Rb2InCrBr6 (Fm-3m) was studied in DFT-HSE06, where its computed band gap equals 0.66 eV. AsOFCl2 (P2_1/c) was studied in mBEEF, where its computed band gap equals 3.57 eV. Within HSE06+D3(BJ), TaSn2S6 (R-3) (on the lattice of VSn2S6) is found to have a computed band gap of 0.00 eV. Within DFT-HSE06, MnV5B8 (C2) is found to have a computed band gap of 0.00 eV. Within DFT-HSE06, Sc2V2O7 (Fd-3m) is found to have a computed band gap of 2.16 eV. MgHg2Se3 (Cc) was studied in DFT-PBEsol (remark: doubtful: the gap is so narrow that the bands may be crossed or inverted), where its computed band gap equals 0.13 eV. NaBC (Cmce) was studied in DFT-HSE06, where its computed band gap equals 1.16 eV. Within DFT-HSE06, Sn4CSi3 (Amm2) is found to have a computed band gap of 0.00 eV. In the lab, unstrained MgGeO3 (Pbca) shows an optical gap of 5.68 eV (polycrystal, 295 K, diffuse reflectance). ilmenite-type MgGeO3 (R-3) (+0.5% uniaxial strain along [0001]) was studied in r²SCAN+rVV10, where its computed band gap equals 4.83 eV. Within HSE12s, Pt3Pd6TlCd2 (C2/m) is found to have a computed band gap of 0.00 eV. Within DFT-HSE06, Pb2OF2 (P4_2/nmc) is found to have a computed band gap of 3.84 eV. Within DFT-r2SCAN, La2TiZnAs2O2 (P-4m2) (on the lattice of La2TiZnSb2O2) is found to have a computed band gap of 0.00 eV.